Compound; Space group; System; measured; Method; Remark; γ [mJ/(mol K²)]
TaVSiC3; #156; -; -; PBEsol+DMFT; -; 8.472
PrFeSi; P4/nmm; -; -; PBEsol+DMFT; -; 9.036
TiBaP2; #129; -; -; PBEsol+DMFT; -; 0.660
Cr3V3Sb2; #155; at 5 GPa; -; PBEsol+DMFT; -; 21.016
PtPd2Li; P4/mmm; -; -; PBEsol+DMFT; -; 7.576
IrTiGeSi; #65; -; -; PBEsol+DMFT; -; 7.416
MoHf2Ge2; #127; -; -; PBEsol+DMFT; -; 3.290
CsCl-type CoSi; #221; -3% biaxial strain in the (001) plane; CoSi (P213): Sommerfeld coefficient 1 mJ/(mol K²) (at a low temperature, from the heat capacity, on a single crystal); PBEsol+DMFT; doubtful: differences from other cells or methods may come from unequal k-meshes, smearings or other settings; 9.686
CuS; #15; -; -; PBEsol+DMFT; -; 1.648
CoCu2; P-3m1; +3% biaxial strain in the (0001) plane, other dimensions held; -; PBEsol+DMFT; -; 34.35
Pd2Ni2Co; #139; -; -; PBEsol+DMFT; -; 127.00
SnPt2Rh; #123; -1.2% uniaxial strain along [110]; -; PBEsol+DMFT; -; 7.064